Compound	Symmetry	Case	Method	Result	lab value
Ru₂SiTe₄	Fd3̄m	-	r²SCAN	density 6.95 g/cm³; energy above competing phases 351 meV/atom; cohesive energy 3.79 eV/atom; states at Fermi level 0.62 per eV per atom	-
Li₂CrO₃	C2/m	double counting: following, kelvin: 600	PBEsol+DMFT at 600 K	magnetic ions' share of the states at the poorer edge of that gap 0.0 %	-
epsilon-TiH2	I4/mmm	-	PBEsol	bulk modulus 151 GPa	bulk modulus 142 GPa (powder, synchrotron X-ray diffraction to 90 GPa)
NaCu₂GeTe₄	I4̄2m	-	r²SCAN	formation energy -0.25 eV/atom	-
Li₈MgGe	R3̄m	-	PBE	density 1.42 g/cm³; energy above competing phases 23 meV/atom; cohesive energy 1.96 eV/atom; states at Fermi level 0.32 per eV per atom	-
AlZrC₂	R3̄m	-	PW91	formation energy -0.15 eV/atom	-
GdAlO₃	C2/m	-	PBE	net magnetic moment 1.40 μB/atom	-
MgGeN₂	R3̄m	under biaxial strain of +3% in the (0001) plane, other dimensions fixed	PW91	mean electron effective mass 0.40 m_e	-